Simulation summary

compound  symmetry  functional  remark  result  experiment
In2SiO5  P21/c  HSE06  -  calculated direct band gap 3.86 eV; calculated Eg (with SOC) 3.72 eV  -
YFe6Sn6  P6/mmm  r2SCAN  -  cell volume per atom 17.5 Å³/atom  YFe6Sn6 (Cmcm): volume = 17.15 Å³/atom (diffraction)
tungsten-nickel glass (61 at.% W and 39 at.% Ni)  -  r2SCAN  a learned potential made the glass; some cells are partly ordered; this method failed its lab check  thermal conductivity k at room temperature 5.91 W m-1 K-1; electronic contribution to the thermal conductivity at room temperature 5.36 W m-1 K-1; vibrational contribution to the thermal conductivity at room temperature 0.55 W m-1 K-1  -
half-Heusler HfIrBi  -  HSE06+SOC  -  electrical conductivity per relaxation time σ/τ of the undoped material at room temperature 0.49 ×10¹⁸ per Ω m s; electrical conductivity per relaxation time σ/τ of the undoped material at 600 K 1.3 ×10¹⁸ per Ω m s; electrical conductivity per relaxation time σ/τ of the undoped material at 900 K 2.5 ×10¹⁸ per Ω m s  -